CaYNi2P2 (space group P-3m1) by DFT (r2SCAN) -> atomic volume 17.2 Å³ per atom
CaNiCu (space group Cm) by DFT (r2SCAN) -> atomic volume 18.2 Å³ per atom
ordered Sr$_{0.5}$Ca$_{0.5}$At$_{2}$ (space group P2/m) by r2SCAN+rVV10 -> atomic volume 45.5 Å³ per atom
ordered Hf$_{0.75}$Ti$_{0.25}$TaSi (space group Amm2), -1% uniaxial deformation along [010] by BEEF-vdW -> atomic volume 17.5 Å³ per atom
ordered ZnSiP$_{1.5}$Sb$_{0.5}$ (space group C2) by hybrid DFT (HSE06) -> atomic volume 21.0 Å³ per atom
wurtz-stannite Cu$_{2}$ZnSiS$_{4}$ by r2SCAN+D4 -> atomic volume 17.7 Å³ per atom [measured: volume 18.26 Å³/atom (296 K, diffraction)]
C$_{16}$H$_{18}$N$_{2}$O$_{3}$S (space group P$\bar{1}$) by r2SCAN+rVV10 -> atomic volume 9.1 Å³ per atom
CaOs$_{2}$Ge$_{2}$ (space group I4/mmm) by DFT (PBEsol) -> atomic volume 17.8 Å³ per atom